{"formula": "orthorhombic Li₂NiF₄", "sg": "Imma, orthorhombic", "xc": "r2SCAN+U", "E_hull [meV atom⁻¹]": 6, "D_calc [g cm⁻³]": 3.49, "measured": "Li2NiF4 (inverse spinel, Fd-3m): density 3.44 g/cm³"}
{"formula": "monoclinic AgCd₅Cl₁₂", "sg": "C2/m, monoclinic", "xc": "r2SCAN+rVV10", "E_hull [meV atom⁻¹]": 12, "cohesive energy per atom [eV per atom]": 2.70, "D_calc [g cm⁻³]": 4.12}
{"formula": "KNa2TaS4", "sg": "Pmn21", "xc": "r2SCAN+rVV10", "E_hull [meV atom⁻¹]": 24, "cohesive energy per atom [eV per atom]": 4.34, "D_calc [g cm⁻³]": 3.20, "formation energy with SOC [eV per atom]": -1.361}
{"formula": "Fe2TiO4", "sg": "C2/c", "xc": "r2SCAN+U", "E_hull [meV atom⁻¹]": 9, "D_calc [g cm⁻³]": 4.74, "measured": "Fe2TiO4 (ulvöspinel, Fd-3m): density 4.78 g/cm³ (specific gravity of mineral)"}
{"formula": "Rb2Be2Si6O15", "sg": "Cmc21", "xc": "r2SCAN meta-GGA", "E_hull [meV atom⁻¹]": 3, "cohesive energy per atom [eV per atom]": 6.13, "D_calc [g cm⁻³]": 2.94}
{"formula": "orthorhombic CdNpO₄", "sg": "Cmmm, orthorhombic", "xc": "r2SCAN+U", "E_hull [meV atom⁻¹]": 0.0, "D_calc [g cm⁻³]": 8.15}
{"formula": "trigonal SnSb₄Te₇", "sg": "P3̄m1, trigonal", "xc": "r2SCAN+rVV10", "E_hull [meV atom⁻¹]": 0.0, "cohesive energy per atom [eV per atom]": 2.84, "D_calc [g cm⁻³]": 6.36, "formation energy with SOC [eV per atom]": -0.148, "measured": "formation enthalpy -202.4 kJ/mol (powder, 298 K, EMF of concentration cells)"}
{"formula": "rhombohedral Ba₃Y(BO₃)₃", "sg": "R3̄, rhombohedral", "xc": "r2SCAN meta-GGA", "E_hull [meV atom⁻¹]": 6, "cohesive energy per atom [eV per atom]": 6.56, "D_calc [g cm⁻³]": 4.88}
{"formula": "orthorhombic Sc₃RhN", "sg": "Cmcm, orthorhombic", "xc": "r2SCAN meta-GGA", "E_hull [meV atom⁻¹]": 99, "cohesive energy per atom [eV per atom]": 5.68, "D_calc [g cm⁻³]": 5.18}
{"formula": "CaCeBr6", "sg": "C2/m", "xc": "r2SCAN+rVV10", "E_hull [meV atom⁻¹]": 32, "cohesive energy per atom [eV per atom]": 3.86, "D_calc [g cm⁻³]": 4.00}
{"formula": "triclinic Cd₂MnPaO₆", "sg": "P1̄, triclinic", "xc": "r2SCAN+U", "E_hull [meV atom⁻¹]": 83, "D_calc [g cm⁻³]": 7.57, "formation energy with SOC [eV per atom]": -2.384}
{"formula": "triclinic RbKFeBr₄", "sg": "P1̄, triclinic", "xc": "r2SCAN+U+rVV10", "E_hull [meV atom⁻¹]": 21, "D_calc [g cm⁻³]": 3.51}
{"formula": "tetragonal La₂NTeF", "sg": "I4̄m2, tetragonal", "xc": "r2SCAN meta-GGA", "E_hull [meV atom⁻¹]": 79, "cohesive energy per atom [eV per atom]": 5.73, "D_calc [g cm⁻³]": 6.37, "formation energy with SOC [eV per atom]": -2.569}
{"formula": "triclinic V₄O₃F₉", "sg": "P1, triclinic", "xc": "r2SCAN+U", "E_hull [meV atom⁻¹]": 0.0, "D_calc [g cm⁻³]": 3.48}
{"formula": "RbAlP2S7", "sg": "C2", "xc": "r2SCAN+rVV10", "E_hull [meV atom⁻¹]": 0.0, "cohesive energy per atom [eV per atom]": 3.79, "D_calc [g cm⁻³]": 2.53}
{"formula": "triclinic VOF₂", "sg": "P1, triclinic", "xc": "r2SCAN+U", "E_hull [meV atom⁻¹]": 26, "D_calc [g cm⁻³]": 3.50, "measured": "VOF2 (phase not stated): density 3.396 g/cm³ (293 K, pycnometry)"}